Simulation summary

## A15 Cr3Ga
MS2 results
V/N: 12 A^3/atom
lab value: volume = 12.58 Å³/atom (diffraction)

## Sn(NH2)2F2 (C2/m), calculated at 300 K
r²SCAN+rVV10 results
phonon frequency at which cumulative κ_lat reaches 50% of the total: 61 cm^-1

## HgCd2S3 (Cmc21), Cd vacancy, in the growth that favours it most
r²SCAN+rVV10 with HSE06 band edges results
formation energy at the VBM for charge state +4: 0.76 eV
formation energy at the VBM for charge state +3: 0.84 eV
formation energy at the VBM for charge state +2: 0.95 eV
formation energy at the VBM for charge state +1: 1.75 eV
formation energy at the VBM for charge state 0: 2.09 eV
formation energy at the VBM for charge state -2: 3.66 eV

## VWSe3Te (P3m1)
rVV10 results
V/N: 22 A^3/atom